Simulation summary

| Formula | Space group | System | measured | Functional | Remark | Result |
|---|---|---|---|---|---|---|
| Co2Ni | Immm | - | - | r2SCAN | - | density 9.19 g/cm³; cohesive energy 4.68 eV/atom; states at Fermi level 1.058 per eV per atom |
| GaScInN3 | I4mm | - | - | PW91 | doubtful: it includes the strain energy of another functional's geometry | formation energy -0.70 eV per atom |
| MoSeTe | P-3m1 | sheet, 2 layers | - | rev-vdW-DF2 | - | cleavage energy 0.36 J/m² |
| post-anneal Si (60 nm layer with [P] = 1×10²¹ cm⁻³, substrate [B] = 2×10¹⁸ cm⁻³, T = 1250 °C, t = 0.001 s, interstitial concentration multiplier 0.55) | - | - | - | VASP (r2SCAN) with the Fermi model | - | sheet resistance 83.0 Ω/sq; active dopant at the surface 32.2 10¹⁹ cm⁻³ |
| CsYTe2 | R3m | - | - | r2SCAN+rVV10 | - | Fröhlich coupling α of the electrons 1.67; binding of the electrons' large polaron 34.0 meV; mean energy of the longitudinal polar phonons 20 meV; static permittivity behind the polarons 11.2 |
| cubic CaF2 | - | biaxially strained by -1.5% in the (001) plane | - | PBEsol | - | mean electron effective mass 0.55 electron masses |
| C | Fd-3m | +2% biaxial strain in the (001) plane | C (diamond, Fd-3m): band gap 5.47 eV (undoped) | GFN1-xTB (tight binding) | - | calculated band gap 5.30 eV |
| delta-NbH2 | - | +2.4% [001] uniaxial strain | - | PBE | - | density of states within about 0.2 eV of the Fermi level 0.334 states/eV per atom; mean Fermi velocity 5.396 10⁵ m/s |
| TiSiN | I-4m2 | - | - | RPBE | - | formation energy -0.41 eV per atom |
| ordered YScIn0.5Ga0.5N3 | C2 | - | - | LDA | doubtful: it includes the strain energy of another functional's geometry | formation energy -1.70 eV per atom |
| SrAg2Ta2O7 | I4/mmm | - | - | r2SCAN+rVV10 | - | formation energy -2.48 eV per atom |
| wurtzite BeO | P6_3mc | under 3 GPa | BeO (wurtzite, P63mc) at ambient pressure: band gap 10.6 eV | PBEsol | - | calculated band gap 7.61 eV |
| IrPd2NiGe2 | P-4m2 | - | - | PBE | - | density of states within about 0.2 eV of the Fermi level 0.374 states/eV per atom |
| Na3Al3(BO3)4 | I-43d | - | - | r2SCAN | - | volume 12.3 Å³ per atom |
| dolomite CaMgC2O6 | R-3 | at 12 GPa | - | PBEsol | - | lowest optical phonon at the zone centre (negative if imaginary) 116.7 cm⁻¹ |
| NdRh2Ge2 | I4/mmm | - | saturation moment per atom 0.518 μB (in a saturating field, 4.2 K, extraction magnetometry) | r2SCAN | 4f moments left out | net magnetic moment 0.00 μB per atom |
| LiScS2 | R-3m | - | - | HSE06 | - | calculated least direct gap 3.64 eV; density 2.71 g/cm³; energy above competing phases -79 meV/atom |
| Fe2NiIrAl | I4mm | - | - | r2SCAN | - | density 10.39 g/cm³; energy above competing phases 75 meV/atom; cohesive energy 5.33 eV/atom; states at Fermi level 0.75 per eV per atom |
| Li2CoF4 | C2/m | - | - | r2SCAN+U | the magnetic order is undecided | net magnetic moment 0.43 μB per atom |
| ordered RaI0.5Br1.5 | Pmn2_1 | - | - | r2SCAN+rVV10 | - | density 6.01 g/cm³; energy above competing phases 8 meV/atom; cohesive energy 3.95 eV/atom |
| NbCoBe4 | P6/mmm | - | - | r2SCAN | - | volume 10.1 Å³ per atom |
| rock salt NaI | - | under 1 GPa | NaI (Fm-3m) at ambient pressure: shear modulus 8.4 GPa, Young's modulus 22 GPa, C11 30.25 GPa; NaI (NaCl type, Fm-3m) at ambient pressure: C44 7.3 GPa (single crystal, 298 K); NaI (cubic, Fm-3m) at ambient pressure: C12 9.12 GPa (single crystal), Poisson's ratio 0.27 (293 K, polycrystal average from single-crystal data) | PET-OMAD-S (machine-learned potential) | - | shear modulus (Hill average) 10.31 GPa; Young's modulus (Hill average) 26.49 GPa; elastic constant C11 45.30 GPa; elastic constant C12 8.18 GPa; elastic constant C44 6.80 GPa; Poisson's ratio (Hill average) 0.285 |
| Cr2Th3P2O4 | I4/mmm | - | - | r2SCAN | - | net magnetic moment 0.00 μB per atom |
| Rb2AgSbCl6 | Fm-3m | - | - | r2SCAN+rVV10 | - | quadrupole coupling of ¹²¹Sb 0.00 mm/s |
| Mg2IrB2 | Immm | - | - | r2SCAN | the magnetic order is undecided | largest atomic moment 0.23 μB; magnetisation 0.06 T; size of the spin polarisation at Fermi level 28 %; lead of parallel spins over the best other order 1 meV per magnetic atom |
| ordered AlP0.5As0.25Sb0.25 | Pm | - | - | PET-OMat-S+D3(BJ) (machine-learned potential) | - | lowest optical phonon at the zone centre (negative if imaginary) 38.68 cm⁻¹ |
| Sr2PbSnO6 | Fm-3m | - | - | r2SCAN | - | mean electron effective mass 0.14 electron masses |
| rock salt NbC | - | - | zone-centre TO phonon 17 THz (zone-centre optical mode, TO and LO not distinguished) | PET-OMAD-S (machine-learned potential) | without LO-TO splitting | highest zone-center phonon frequency 519 cm⁻¹ |
| BN | - | two-dimensional structure | - | PBEsol | - | lowest optical phonon at the zone centre (negative if imaginary) 806.6 cm⁻¹ |
| ThFe2B2 | I4/mmm | - | - | r2SCAN | - | volume 13.0 Å³ per atom |
| NbWHSe4 | P-6m2 | - | - | optB86b-vdW | - | net magnetic moment 0.00 μB per atom |
| EuBrCl | Pnma | - | - | r2SCAN+rVV10 | - | volume 26.2 Å³ per atom |